{"formula": "ThCdAsN", "sg": "P4/nmm", "xc": "HSE06", "formation energy per atom [eV atom⁻¹]": -1.2}
{"formula": "antifluorite Na2S", "sg": "Fm-3m", "experimental value": "volume = 23.39 Å³/atom (diffraction)", "xc": "r2SCAN", "atomic volume [Å³ per atom]": 23}
{"formula": "TiCrH4", "sg": "P4/mmm", "xc": "HSE06", "theoretical band gap [eV]": 0.0}
{"formula": "Ta2Ni3S8", "sg": "Pbam", "xc": "an optimally tuned hybrid (PBE-based, with a spin-orbit correction)", "excess of the minimum direct energy gap over Eg as predicted by the optimally tuned hybrid [eV]": 0.20}
{"formula": "KAgTe", "sg": "Cmcm", "xc": "r2SCAN+rVV10", "formation energy per atom [eV atom⁻¹]": -0.6}
{"formula": "GeSi3", "sg": "P3m1", "case": "-0.8% biaxial strain in the (0001) plane", "xc": "WC", "hole effective mass mh* harmonically averaged over directions [m_0]": 0.206}
{"formula": "Zr3TcOs2", "sg": "P-3m1", "xc": "PBEsol", "electron-phonon-coupling-weighted log-average phonon energy [meV]": 18.9, "electron–phonon coupling constant times mean square phonon energy [meV²]": 60}
{"formula": "Mo", "sg": "Im-3m", "case": "+1.5% shear strain between [110] and [001]", "experimental value": "Mo (bcc, Im-3m): electron–phonon coupling constant = 0.41 (by McMillan's formula, Coulomb pseudopotential taken as 0.13)", "xc": "r2SCAN", "λep": 0.420, "average distance an electron travels between collisions at 300 K [nm]": 13.22}
{"formula": "CuGaTe2", "sg": "P-4m2", "experimental value": "CuGaTe2 (I-42d): cohesive energy = 3.239 eV per atom (heat of atomization); CuGaTe2 (chalcopyrite, I-42d): density = 5.99 g/cm³", "xc": "r2SCAN+rVV10", "ρ [g cm⁻³]": 5.99, "cohesive energy (E_coh) [eV atom⁻¹]": 3.35}
{"formula": "PrSeS", "sg": "P21/c", "case": "U: 5, valence: 3", "xc": "r2SCAN+U, with Pr³⁺ and U = 5 eV", "r2SCAN+U energy of the highest occupied 4f state [eV]": -3.9, "lowest empty 4f level in r2SCAN+U [eV]": 2.2}
{"formula": "CaMn2O4", "sg": "Ama2", "experimental value": "CaMn2O4 (marokite, Pbcm): density = 4.64 g/cm³ (single crystal)", "xc": "r2SCAN+U+rVV10", "ρ [g cm⁻³]": 4.75, "signed distance to the hull of all other phases (positive above) [meV/atom]": 28}
{"formula": "YP12I3", "sg": "P21/m", "xc": "HSE06", "theoretical direct gap Eg^dir [eV]": 0.49}